DFT results

## SeSi2, S_Se in a sheet, site fraction 1/16
HSE results
lattice constant a: 3.590 Å
lattice constant b: 3.921 Å
height between the outermost atoms: 7.003 Å
mean distance from the doped site to its 2 nearest neighbours: 2.177 Å
change in area per atom: -0.274 %

## Ga4InMgS8 [F-43m], ε_[111] = -2%, uniaxial
r²SCAN results
lattice constant a: 10.37 Å
density: 4.021 g/cm³
mean distance to the nearest neighbour: 2.446 Å
shortest distance from Ga to its first shell of neighbours: 2.452 Å
longest distance from Ga to its first shell of neighbours: 2.527 Å
mean transverse strain: 0.582 %

## α-nitrogen [Pa-3], P = 3 GPa
HSE06+D3 results
lattice constant a: 5.035 Å
density: 1.458 g/cm³
mean distance to the nearest neighbour: 1.100 Å
measured: N2 (Pa-3) at ambient pressure: a = 5.64 Å (experimental structure quoted from Wyckoff); N2 (cubic, Pa-3) at ambient pressure: density 1.03 g/cm³

## AlAu5Cu4 [P4/mmm]
r²SCAN results
lattice constant a: 3.193 Å
lattice constant c: 14.50 Å

## CoGeSc2Si [C2/m]
r²SCAN results
lattice constant a: 9.899 Å
lattice constant b: 3.950 Å
lattice constant c: 9.538 Å
density: 5.074 g/cm³
mean distance to the nearest neighbour: 2.481 Å
β of the conventional cell: 118.8 °

## MnCo4Te6 [R-3]
GGA-PBEsol results
remark: not the ground state
lattice constant a: 6.706 Å
lattice constant c: 15.73 Å
density: 8.588 g/cm³
mean distance to the nearest neighbour: 2.547 Å
shortest distance from Te to its first shell of neighbours: 2.545 Å
longest distance from Te to its first shell of neighbours: 2.644 Å

## Se2Te, Cl_Se in a sheet, site fraction 1/24
GGA-PBEsol results
lattice constant a: 3.888 Å
lattice constant b: 5.143 Å
height between the outermost atoms: 2.475 Å
change in area per atom: -0.112 %

## Sc2AsSb [P63/mmc], Te substituting for Sb, 1 in 8
r²SCAN results
lattice constant a: 3.999 Å
lattice constant c: 13.29 Å
mean distance from the doped site to its 6 nearest neighbours: 2.975 Å
change in volume per atom: -0.089 %

## lanthanum copper oxytelluride [P4/nmm]
r2SCAN+D4 results
lattice constant a: 4.165 Å
lattice constant c: 9.310 Å
measured: a = 4.181, c = 9.344 Å

## Ca2Ag2AlSn3 [Cm], at 0.5 GPa
r²SCAN results
lattice constant a: 11.34 Å
lattice constant b: 4.622 Å
lattice constant c: 7.214 Å
density: 5.972 g/cm³
mean distance to the nearest neighbour: 2.888 Å
mean distance from the Al site to its 7 nearest neighbours: 2.886 Å

## ordered Sc0.5In0.5N [Pmc21]
HSE results
lattice constant a: 3.541 Å
lattice constant b: 6.097 Å
lattice constant c: 5.500 Å
density: 5.253 g/cm³
mean distance to the nearest neighbour: 2.111 Å
shortest distance between two atoms: 2.095 Å

## Co6MoNb [P-6m2]
r²SCAN results
lattice constant a: 5.085 Å
lattice constant c: 4.075 Å
density: 9.874 g/cm³
mean distance to the nearest neighbour: 2.458 Å

## MnAs2F12, sheet
GGA-PBEsol results
lattice constant a: 5.138 Å
lattice constant b: 5.389 Å
height between the outermost atoms: 6.909 Å

## lanthanum rhodate [Pnma]
revPBE results
lattice constant a: 5.885 Å
lattice constant b: 7.974 Å
lattice constant c: 5.552 Å
measured: a = 3.94 Å (perovskite, only a listed, on the paper's own axes)

## C4HfW2Zr [C2/m]
r²SCAN results
lattice constant a: 10.57 Å
lattice constant b: 3.175 Å
lattice constant c: 5.504 Å
density: 12.51 g/cm³
mean distance to the nearest neighbour: 2.217 Å
β of the conventional cell: 100.0 °

## ScAl2N3 [I-4m2], Si substituting for Al, 1 in 10
r²SCAN results
lattice constant a: 3.186 Å
lattice constant c: 13.68 Å
mean distance from the doped site to its 4 nearest neighbours: 1.785 Å
change in volume per atom: -0.998 %

## B2 RuV
GGA-PBEsol results
lattice constant a: 2.971 Å
density: 9.627 g/cm³
mean distance to the nearest neighbour: 2.573 Å
mean distance from Ru to its 8 nearest neighbours: 2.573 Å
measured: a = 2.99 Å (diffraction)

## HP1-SiS2 [P21/c]
HSE06+D3 results
lattice constant a: 6.384 Å
lattice constant b: 7.891 Å
lattice constant c: 5.857 Å
density: 2.137 g/cm³
mean distance to the nearest neighbour: 2.123 Å
β of the conventional cell: 103.8 °
measured: SiS2 (orthorhombic, Ibam): density 2.02 g/cm³

## ceria (CeO2) [Fm-3m]
MS2 results
lattice constant a: 5.413 Å
measured: a = 5.41 Å (fluorite, X-ray diffraction)

## Cd2HgS4Zn [R3m], ε_[1-100] = +2%, uniaxial
HSE results
lattice constant a: 4.135 Å
lattice constant c: 40.04 Å
density: 5.280 g/cm³
mean distance to the nearest neighbour: 2.475 Å
shortest distance from Cd to its first shell of neighbours: 2.531 Å
longest distance from Cd to its first shell of neighbours: 2.548 Å

## Ga3Sc2 [Immm], (100) biaxial strain, ε = +1%
r²SCAN results
lattice constant a: 3.867 Å
lattice constant b: 5.763 Å
lattice constant c: 8.507 Å
density: 5.239 g/cm³
mean distance to the nearest neighbour: 2.667 Å
shortest distance from Ga to its first shell of neighbours: 2.475 Å

## Au5MgP [P4/mmm]
GGA-PBEsol results
lattice constant a: 4.158 Å
lattice constant c: 7.010 Å
density: 14.25 g/cm³
mean distance to the nearest neighbour: 2.663 Å

## hexagonal La2O3 [P-3m1]
B3LYP results
lattice constant a: 3.952 Å
lattice constant c: 6.264 Å
measured: a = 3.93, c = 6.12 Å (powder X-ray diffraction)

## B2 ScAg [Pm-3m]
rev-vdW-DF2 results
lattice constant a: 3.405 Å
measured: a = 3.412 Å (experimental lattice constant quoted from earlier work)